Computed values

1. tetragonal TiMnSb (#129): r2SCAN+rVV10 density of states within about 0.2 eV of the Fermi level 0.459 states/eV per atom
2. cubic PtRh3Al4 (#229), on the lattice of PtNi3Al4: HSE computed band gap 0.0 eV
3. MgBeSi2P4 (I-4), interstitial H, in the growth that favours it most: r2SCAN with HSE06 band edges formation energy with Fermi level at valence band top (charge +1) 0.40 eV, formation energy with Fermi level at valence band top (charge -1) 3.43 eV
4. cubic Ac2Sn2O7 (#227): HSE computed least direct gap 3.91 eV, computed band gap with spin-orbit coupling 3.77 eV, computed least direct gap with spin-orbit coupling 3.77 eV
5. 2H-MoTe2 (P63/mmc), Sb on Te's site: r2SCAN+rVV10 with HSE06 band edges (remark: further charges may be stable) transition level above valence band (0/-1) 0.08 eV, transition level below conduction band (0/-1) 1.11 eV
6. 27H-silicon carbide, -0.5% uniaxial strain along [11-20]: HSE mean transverse strain 0.073 %
7. trigonal CdZn7S6Te2 (#156), neutral vacant S site (site 6 of 6), 48-atom cell, from the pure elements: vdW-DF2 (remark: doubtful: it includes the strain energy of another functional's geometry) defect formation energy 2.8 eV
8. orthorhombic Mg3Ni4As4 (#71): r²SCAN elastic constant (C44) 43.2 GPa, elastic constant (C55) 22.9 GPa, elastic constant (C66) 31.7 GPa
9. tetragonal NaHSeO4 (sodium hydrogen selenate) (#82): GGA-PBEsol volume 12 Å³/atom; vs expt.: NaHSeO4 (P21/c): volume 13.01 Å³/atom (diffraction)
10. tetragonal As2O5 (arsenic(V) oxide) (#92), conduction electrons: r2SCAN + spin-orbit coupling highest power factor over relaxation time (300 K) 2.6 ×10¹⁰ W/(m K² s), highest power factor over relaxation time (600 K) 7.1 ×10¹⁰ W/(m K² s), highest power factor over relaxation time (900 K) 13 ×10¹⁰ W/(m K² s)
11. orthorhombic MgIrGa4 (#51): r²SCAN interband ε2 (0.5 eV) 30, interband ε2 (0.75 eV) 24, interband ε2 (1 eV) 16, interband ε2 (1.25 eV) 22, interband ε2 (1.5 eV) 26, interband ε2 (2 eV) 31
12. tetragonal ordered In0.5Ga0.5N (#122): r²SCAN isochoric specific heat at 298 K 0.348 J/(g K)
13. glassy Te66Ag25Ge9: r2SCAN+rVV10 (remark: a learned potential made the glass; its conductivities tend to be high) Cahill-Pohl minimum thermal conductivity at 300 K 0.30 W/(m K), Cahill-Pohl minimum thermal conductivity at high temperature 0.31 W/(m K), longitudinal speed of sound 2.62 km/s, transverse speed of sound 1.35 km/s
14. Ti2IrCu (Fm-3m), 193Ir Mössbauer spectrum: r²SCAN isomer shift against Ir metal (Ir) 2.39 mm/s, quadrupole splitting (Ir) 0.00 mm/s
15. tetragonal Mo6AlSi (#123): r²SCAN (remark: doubtful: the cell is unstable against strain in DFT) elastic constant C11 206.9 GPa, elastic constant C12 291.1 GPa, elastic constant C13 204.7 GPa, elastic constant C33 291.9 GPa, elastic constant C44 72.57 GPa
16. orthorhombic CaNi2Al4 (#62): r²SCAN states at the Fermi level per eV per atom of its element (Ca 3d) 0.38, states at the Fermi level per eV per atom of its element (Ni 3d) 0.33, states at the Fermi level per eV per atom of its element (Al 3p) 0.30
17. tetragonal Ba3CaAg4Se2Te2F4 (#107): r²SCAN hole mass (harmonic mean over directions) 0.579 m_e, energy of mixing from Ba2Ag2SeTeF2 and Ca2Ag2SeTeF2 in the P4mm structure 16.30 meV/atom
18. monoclinic Bi2WO6 (bismuth tungstate) (#12), -3% uniaxial strain along [010]: mBJ computed band gap 2.7 eV
19. BaMgS2 (Pmmn): DFT-LDA volume 24 Å³/atom
20. tetragonal Sr3Ca4Zn (#123): r²SCAN magnetisation 0.018 T, spin polarisation at Fermi level -34 %
21. skutterudite iridium triphosphide (#204): r²SCAN energy of formation -0.7 eV/atom
22. cubic Tm6Cu16Al7 (#225), cobalt dissolved at low concentration: r²SCAN (remark: it replaces Cu; 4f moments left out) heat of solution at saturation 0.28 eV, change of volume -0.4 Å³ per solute atom, solute moment 1.5 μB
23. trigonal W2Zn9Ga3 (#164): r²SCAN computed band gap with spin-orbit coupling 0.00 eV
24. cubic Ca2AuSb (#225): r²SCAN energy of formation -1.0 eV/atom